{"compound": "C7H7MgNO6", "space_group": "C2/c", "method": "r2SCAN+rVV10", "remark": "without LO-TO splitting", "top zone-centre optical mode [1/cm]": 3412}
{"compound": "C8H12N4", "space_group": "P-1", "system": "at 2 GPa", "method": "rVV10", "remark": "without LO-TO splitting", "top zone-centre optical mode [1/cm]": 3103}
{"compound": "tetragonal zircon bismuth vanadate", "space_group": "I4_1/amd", "method": "PBEsol", "remark": "without LO-TO splitting", "top zone-centre optical mode [1/cm]": 862, "observed": "highest zone-centre phonon 858 cm⁻¹ (Raman)"}
{"compound": "GaB4As3PSb", "space_group": "P1", "method": "PBEsol", "remark": "without LO-TO splitting", "top zone-centre optical mode [1/cm]": 698}
{"compound": "Li4BaSb2", "space_group": "R-3m", "method": "PET-OMAD-S (machine-learned potential)", "remark": "without LO-TO splitting", "top zone-centre optical mode [1/cm]": 369}
{"compound": "TaNb6Pd", "space_group": "Pm-3", "method": "PBEsol", "remark": "without LO-TO splitting", "top zone-centre optical mode [1/cm]": 256}
{"compound": "MoRu3Al2", "space_group": "P4/mmm", "system": "cell parameters taken from MoRu3Si2", "method": "HSE06", "remark": "without LO-TO splitting", "top zone-centre optical mode [1/cm]": 368}
{"compound": "zinc-blende GaP", "space_group": "F-43m", "method": "PBEsol", "remark": "without LO-TO splitting", "top zone-centre optical mode [1/cm]": 357, "observed": "highest zone-centre phonon 367 cm⁻¹ (zinc blende, Raman spectroscopy)"}
{"compound": "BaGeB2S6", "space_group": "P1", "method": "r²SCAN", "remark": "without LO-TO splitting", "top zone-centre optical mode [1/cm]": 699}
{"compound": "ordered CdSnSb0.5As1.5", "space_group": "C2", "method": "r2SCAN+rVV10", "remark": "without LO-TO splitting", "top zone-centre optical mode [1/cm]": 226}
{"compound": "LaMnO4", "space_group": "P21/c", "method": "r2SCAN+U", "remark": "without LO-TO splitting", "top zone-centre optical mode [1/cm]": 839}
{"compound": "Cs2SnCl4Br2", "space_group": "I4/mmm", "method": "PBEsol", "remark": "without LO-TO splitting", "top zone-centre optical mode [1/cm]": 285}
{"compound": "ordered AlTe0.5S0.5", "space_group": "P4/mmm", "method": "PBEsol", "remark": "without LO-TO splitting", "top zone-centre optical mode [1/cm]": 296}
{"compound": "MgSnF4", "space_group": "C2/c", "method": "r²SCAN", "remark": "has imaginary modes; without LO-TO splitting", "top zone-centre optical mode [1/cm]": 456}
{"compound": "AgBi2InS5", "space_group": "C2/m", "method": "r²SCAN", "remark": "without LO-TO splitting", "top zone-centre optical mode [1/cm]": 321}
{"compound": "YTlGeCl6", "space_group": "P312", "method": "LDA", "remark": "without LO-TO splitting", "top zone-centre optical mode [1/cm]": 266}